{"compound": "KNaMg2P2", "space_group": "P4mm", "method": "PET-MAD-S 1.6+D3(BJ) (machine-learned potential)", "mean atomic volume [Å³/atom]": 22.7}
{"compound": "KLiSO4", "space_group": "Pna21", "method": "DFT (r2SCAN)", "splitting of the top two valence bands [eV]": 0.00}
{"compound": "BiZn2O2(PO4)", "space_group": "Pnma, orthorhombic", "system": "T = 300 K", "method": "DFT (r2SCAN)", "cubic anharmonic force as a percentage of the harmonic force at classical thermal displacements": 14, "four-phonon percentage of the total scattering rate of heat-carrying phonons": 15, "wave-like tunneling share of κ_L in percent": 21}
{"compound": "AgNaIn2S4", "space_group": "I-42m, tetragonal", "method": "OFR2", "remark": "doubtful", "directionally averaged hole effective mass (harmonic mean) [m_e]": 0.583}
{"compound": "Ti4RhAu7", "space_group": "C2/m, monoclinic", "method": "PBEsol+SOC", "near-Fermi-level density of states (DOS, window half-width ≈ 0.4 eV) [states/eV per atom]": 1.008, "maximum spin magnetic moment on a single atom [μ_B]": 0.742, "largest magnitude of the atomic orbital moment μ_L [μ_B]": 0.008}
{"compound": "Cu2Cr3GeS8", "space_group": "R-3m, rhombohedral", "system": "T = 600 K", "method": "DFT (r2SCAN)", "phonon frequency at 50% of cumulative κ_lat (grain size 100 nm) [cm-1]": 66, "phonon frequency at 90% of cumulative κ_lat (grain size 100 nm) [cm-1]": 152}
{"compound": "Mg2Zn3O5", "space_group": "I-4m2", "method": "DFT (LDA)", "mean atomic volume [Å³/atom]": 11.5}
{"compound": "GeSb4S7", "space_group": "P21/m, monoclinic", "system": "antisite germanium on the antimony sublattice, on the 2e position, fractional coordinates 0.85, 0.25, 0.45", "method": "r²SCAN+rVV10 with HSE06 band edges", "remark": "further charges may be stable", "(+/−) thermodynamic transition level above the valence band edge [eV]": 0.13, "(+/−) thermodynamic transition level below the conduction band edge [eV]": 1.50}
{"compound": "VRuAs", "space_group": "F-43m, cubic", "system": "nitrogen atom occupying an arsenic lattice site", "method": "r²SCAN with HSE06 band edges", "remark": "further charges may be stable", "(2+/0) thermodynamic transition level above the valence band edge [eV]": 0.22, "(2+/0) thermodynamic transition level below the conduction band edge [eV]": 0.95}
{"compound": "BaHo2NiO5", "space_group": "Immm, orthorhombic", "method": "r²SCAN+U", "shear modulus [GPa]": 79.3, "E [GPa]": 202, "ν": 0.28, "density ρ [g/cm3]": 8.28, "inverse volume compressibility [GPa]": 150, "universal anisotropy factor A_U": 0.61}
{"compound": "Mg2VO3", "space_group": "C2/m, monoclinic", "method": "AM05", "net magnetization [μB per atom]": 0.00}
{"compound": "Ni8Ga2Sb", "space_group": "C2/m, monoclinic", "system": "(001) slab, 10.9 Å thick film", "method": "hybrid DFT (HSE06)", "near-Fermi-level density of states (DOS, window half-width ≈ 0.2 eV) [states/eV per atom]": 0.465}
{"compound": "Li2BaSnSTeSe2", "space_group": "Cm, monoclinic", "method": "DFT (r2SCAN)", "directionally averaged hole effective mass (harmonic mean) [m_e]": 0.824}
{"compound": "LaMg2Ni9", "space_group": "R-3m, rhombohedral", "method": "DFT (r2SCAN)", "EFG tensor eigenvalue V_zz for La [×10²¹ V/m²]": 1.62, "asymmetry parameter η of the La EFG tensor": 0.00, "unsigned quadrupole coupling constant (QCC) of La [MHz]": 8.09, "highest La NQR frequency [MHz]": 1.73, "EFG tensor eigenvalue V_zz for Mg [×10²¹ V/m²]": 0.07, "asymmetry parameter η of the Mg EFG tensor": 0.00}
{"compound": "Mn3WO6", "space_group": "R-3", "method": "r²SCAN+U", "bulk modulus B [GPa]": 138}
{"compound": "LiSrP", "space_group": "P-6m2, hexagonal", "method": "DFT (r2SCAN)", "formation enthalpy [eV/atom]": -1.07}
{"compound": "K2MoO2(P2O7)", "space_group": "C2/c, monoclinic", "system": "T = 300 K", "method": "DFT (r2SCAN)", "median phonon group velocity (heat-carrying modes, minimum-κ direction) [km/s]": 1.6, "median phonon lifetime (heat-carrying modes, minimum-κ direction) [ps]": 4.6}
{"compound": "Ti3SnH", "space_group": "Pm-3m, cubic", "method": "DFT (PBEsol)", "near-Fermi-level density of states (DOS, window half-width ≈ 0.2 eV) [states/eV per atom]": 1.196, "Drude plasma energy ħω_p averaged over directions [eV]": 2.923, "ρ_0λ averaged over transport directions [10⁻¹⁶ Ω m²]": 11.59}
{"compound": "AgPN2", "space_group": "I-42d, tetragonal", "system": "conduction electrons", "method": "HSE06 + SOC", "Seebeck coefficient α for a doping density of 1e+18/cm³ at 300 K [uV/K]": -402, "Seebeck coefficient α for a doping density of 1e+19/cm³ at 300 K [uV/K]": -211, "Seebeck coefficient α for a doping density of 1e+20/cm³ at 300 K [uV/K]": -68}
{"compound": "Al2GeS", "space_group": "I-42d, tetragonal", "system": "(102) slab", "method": "DFT (r2SCAN)", "E_surf [J m⁻²]": 0.82}
{"compound": "orthorhombic yttrium tungstate", "system": "fluorine atom occupying an oxygen lattice site, crystallographic site 8d, x/a = 0.24, y/b = 0.18, z/c = 0.48", "method": "r²SCAN with HSE06 band edges", "E_ZPL (hole capture, initial charge 0) [eV]": 4.26, "E_rel (h⁺ capture at q = 0) [eV]": 1.81, "average phonon energy for hole capture in charge state 0 [meV]": 55, "classical activation energy for non-radiative capture of a hole by the defect with charge 0 [eV]": 0.82, "PL band maximum ħω_max for radiative capture of a VBM hole in charge state 0 [eV]": 2.45, "FWHM at 300 K of the luminescence from hole capture by a centre of charge 0 [eV]": 0.84}
{"compound": "CsRb2Au3Br6", "space_group": "C2/m", "method": "DFT (r2SCAN)", "formation enthalpy [eV/atom]": -1.13}
{"compound": "Na3MoF6", "space_group": "P21/c, monoclinic", "method": "DFT (r2SCAN)", "bulk modulus B [GPa]": 49}
{"compound": "HfSnO4", "space_group": "Pmma", "method": "hybrid DFT (HSE06)", "net magnetization [μB per atom]": 0.00}
{"compound": "FeSi", "space_group": "Pm-3m", "system": "-2% biaxial strain in the (111) plane", "method": "DFT (r2SCAN)", "a [angstrom]": 2.709, "density ρ [g/cm3]": 7.020, "mean nearest-neighbour (NN) spacing [angstrom]": 2.325, "shortest center-to-vertex distance in the Si coordination polyhedron [angstrom]": 2.325, "maximum distance from Si to its first-shell neighbors [angstrom]": 2.408, "lattice strain Δd/d_0 of the (111) planes [%]": 1.996, "experimental value": "FeSi (Pm-3m): a = 2.77 Å (film, X-ray diffraction); unstrained FeSi (P213): density = 6.1 g/cm³ (300 K)"}
{"compound": "CdRh2Zn", "space_group": "Fm-3m", "method": "DFT (PBEsol)", "softest optical mode frequency at q = 0 (negative if unstable) [cm-1]": 149.2}
{"compound": "Mg2NbNi3Sb3", "space_group": "Cc, monoclinic", "method": "hybrid DFT (HSE06)", "calculated E_g^dir [eV]": 0.68, "bandgap calculated with spin–orbit coupling (SOC) [eV]": 0.66, "calculated E_g^dir (with SOC) [eV]": 0.68}
{"compound": "MgCd2Zn3S6", "space_group": "P3m1, trigonal", "system": "+2% (11-20) biaxial strain", "method": "DFT (PBEsol)", "directionally averaged hole effective mass (harmonic mean) [m_e]": 0.510, "energy difference ΔE with respect to the unstrained lattice [meV/atom]": 5.813, "average of the two in-plane principal stresses (tension taken as positive) [GPa]": 2.299}
{"compound": "Mg4Hg2STe5", "space_group": "P3m1", "system": "at 3 GPa", "method": "TM", "mean atomic volume [Å³/atom]": 23.9}
{"compound": "ZnIn2Te2S2", "space_group": "P1", "system": "at 300 K", "method": "r²SCAN+rVV10", "median mean free path Λ of thermal energy carriers [nm]": 110, "κ-weighted median phonon speed [km/s]": 1.9, "median relaxation time τ of the heat carriers [ps]": 50}
{"compound": "Rh2PtIn", "space_group": "P4/mmm", "method": "N12", "softest optical mode frequency at q = 0 (negative if unstable) [cm-1]": 107.0}
{"compound": "Bi2GaTaO7", "space_group": "Imma", "method": "DFT (r2SCAN)", "E_above_hull [meV/atom]": 91, "cohesion energy [eV/atom]": 5.21, "density ρ [g/cm3]": 9.16, "formation energy per atom including spin-orbit coupling [eV/atom]": -1.912}